## Zr5CuIn4 [P4/mmm]
r²SCAN results
bulk modulus: 104 GPa

## ScCd₂BiO₆ [R3], lattice fixed to that of ScZn₂BiO₆
HSE06 results
calculated band gap: 3.3 eV

## BaSi₇P₁₀ [P1], conduction electrons
r²SCAN + spin-orbit coupling results
remark: The undoped crystal's own electrons and holes change the coefficient by 10 μV/K or more up to 10¹⁸ per cm³ at 900 K, and the second set's often at heavier doping and lower temperature too. Those values hang on the gap, and on giving electrons and holes the same relaxation time. r2SCAN usually makes a gap too narrow. HSE06 gives these bands a gap of 1.38 eV
highest power factor over relaxation time (with a coefficient of at least 100 microvolt per K, 300 K): 9.0 ×10¹⁰ W/(m K² s)

## GdRhSi [Pnma], (001) surface, terminated by half a plane of Si, with half a plane of Rh, half a plane of Rh, half a plane of Si and Gd beneath
r²SCAN results
work function: 3.9 eV

## SrThP₂S₈ [P4₂/mbc], at 600 kelvin
r²SCAN+rVV10 results
lattice thermal conductivity within one 100 nm grain (a): 0.59 W/(m K)
lattice thermal conductivity within one 100 nm grain (b): 0.59 W/(m K)
lattice thermal conductivity within one 100 nm grain (c): 0.88 W/(m K)

## rock-salt zirconium nitride [Fm3̄m]
MS2 results
isotropic shear modulus: 157 GPa
isotropic Young's modulus: 394 GPa
isotropic Poisson's ratio: 0.253
elastic constant C11: 569 GPa
elastic constant C12: 115 GPa
elastic constant C13: 115 GPa
experimental value: shear modulus = 160 GPa, Young's modulus = 510 GPa (fcc), Poisson's ratio = 0.25, C11 = 471 GPa (295 K, neutron scattering), C12 = 88 GPa (rock salt)

## Sr4SnTe5 [I4/mmm]
r²SCAN+rVV10 results
bulk modulus: 38 GPa

## Cd₄TeSeS₂ [I4̄2m], V_Cd center, under the most favorable growth conditions for the defect
r²SCAN+rVV10 with HSE06 band edges results
formation energy with Fermi level at valence band top (charge +4): 2.17 eV
formation energy with Fermi level at valence band top (charge +3): 1.70 eV
formation energy with Fermi level at valence band top (charge +2): 1.39 eV
formation energy with Fermi level at valence band top (charge +1): 2.28 eV
formation energy with Fermi level at valence band top (charge 0): 2.14 eV
formation energy with Fermi level at valence band top (charge -1): 2.80 eV

## Zr3GaO [Cmcm]
r²SCAN results
rms displacement at 298 K (O, a): 0.074 Å
rms displacement at 298 K (O, b): 0.072 Å
rms displacement at 298 K (O, c): 0.072 Å

## molybdenum trioxide-II [P2₁/m], at 300 kelvin
r²SCAN+rVV10 results
median speed (heat carriers along the best direction): 3.0 km/s
median lifetime (heat carriers along the best direction): 6.0 ps

## Sr₃Cu₂Zn₄ [P6̄m2]
r²SCAN results
states at the Fermi level per eV per atom of its element (Sr 4d): 0.81
states at the Fermi level per eV per atom of its element (Cu 3d): 0.054
states at the Fermi level per eV per atom of its element (Zn 3d): 0.006

## cubic Y2O3 [Ia-3], Sn substituting for Y (site 1 of 2), 1 in 16
HSE03 results
calculated widest gap near the Fermi level: 3.218 eV
calculated gap between filled and empty levels: 0.559 eV
net spin moment of the cell: 1 μB
largest spin moment on one atom: 0.248 μB
experimental value: undoped Y2O3 (Ia-3): band gap = 5.6 eV (approximate)

## Ca4MgTe5 [Immm], -1% biaxial strain in the (001) plane
PBEsol results
energy relative to the unstrained cell: 1.600 meV/atom
mean in-plane stress, positive in tension: -0.864 GPa

## YNiPtB₂C [Cmmm], m/n superlattice, m = 2, n = 2
HSE06 results
formation energy: -0.6 eV per atom

## C16H13NO7Zn [P-1]
r²SCAN+rVV10 results
nearest neighbours (H–O): 0.97 Å
nearest neighbours (H–C): 1.08 Å
nearest neighbours (C–O): 1.23 Å
nearest neighbours (C–C): 1.38 Å
nearest neighbours (N–C): 1.38 Å
nearest neighbours (Zn–O): 1.95 Å

## Ta6C3N [R3], (01-12) surface, ending in 2 Ta over 2 C and, on the other side, ending in 2 Ta over CN
r²SCAN results
mean surface energy: 2.61 J/m²
mean tensile surface stress averaged over directions: 2.4 N/m

## Mg4Cu5Zn [P4/mmm]
r²SCAN results
width of hyperbolic range: 0.00 eV
mean interband ε2 from 800 to 2500 nm: 17

## wurtzite zinc telluride, +1.5% uniaxial deformation along [0001]
r²SCAN results
energy relative to the unstrained cell: 1.543 meV/atom
uniaxial stress, positive in tension: 1.253 GPa

## CuAu₂AgIn₂ [R3m]
PET-OMat-S (machine-learned potential) results
formation energy: -0.1 eV per atom

## Cu₂HgGeS₂Te₂ [C2], (010) biaxial strain, ε = +1%
LDA results
energy relative to the unstrained cell: 0.953 meV/atom
mean in-plane stress, positive in tension: 0.708 GPa

## Yb₆LuScO₂ [Fm3̄m]
MACE-MPA-0 (machine-learned potential) results
shear modulus (Hill average): 14.37 GPa
Young's modulus (Hill average): 38.84 GPa
elastic constant C11: 50.72 GPa
elastic constant C12: 40.04 GPa
elastic constant C44: 27.15 GPa
Poisson's ratio (Hill average): 0.351

## Pt₃TeS₈ [R3̄m]
HSE06 results
calculated band gap: 0.7 eV

## C18H18N4NiO6 [P-1]
r²SCAN+rVV10 results
electron density of states mass: 6.1 m_e
effective density of conduction states at 300 K: 3.8e+20 per cm³
distance to the next conduction band of its spin: 0.91 eV
distance to the conduction bottom of the other spin: 0.01 eV
hole mass: 4.1 m_e
hole density of states mass: 4.9 m_e

## MgCu₂SnSe₄ [I4̄], under +1.5% shear between [110] and [001]
r²SCAN results
energy relative to the unstrained cell: 0.542 meV/atom
shear stress: 0.481 GPa

## Zr₂InC MAX phase
r²SCAN results
mean phonon frequency (Zr): 196 cm-1
mean phonon frequency (In): 100 cm-1
mean phonon frequency (C): 535 cm-1

## monoclinic silver carbonate, -1% uniaxial deformation along [001]
HSE06 results
volume: 14 Å³ per atom
experimental value: unstrained Ag2CO3 (P21/m): volume = 12.57 Å³/atom (diffraction)

## melt-quenched amorphous InGaZnO (atomic ratio In:Ga:Zn:O = 14.3:14.3:14.3:57.1), Ag_In center, arithmetic mean over sites
r²SCAN results
remark: the same calculation in HSE06 failed its lab check; a learned potential made the glass
transition level above valence band (+1/0): -0.03 eV
transition level above valence band (0/-1): 0.86 eV
transition level above valence band (-1/-2): 1.35 eV

## Hf₃NiIr₂Ga₂Al [Amm2]
r²SCAN results
interband ε2 (3 eV): 20
interband ε2 (5 eV): 15

## TiBr₂F [Immm]
r²SCAN+U+rVV10 results
layer thickness between outermost nuclei: 3.65 Å
layer spacing in the crystal: 6.42 Å
shortest contact between layers: 3.88 Å

## SrMoF₆ [R3̄]
TASK results
density of states within about 0.2 eV of the Fermi level: 1.004 states/eV per atom
spin polarisation near the Fermi level: 100 %
largest spin moment on one atom: 1.859 μB

## BaMg₃Ga₂Ge₂O₁₀Cl₂ [P2₁/m]
HSE06 with spin-orbit coupling where it matters, at 300 K results
density-of-states mass of the electrons in HSE06: 0.38 mₑ

## MoS1.487O0.513 [R3m], random alloy
r²SCAN+rVV10 results
formation energy: -1.2 eV per atom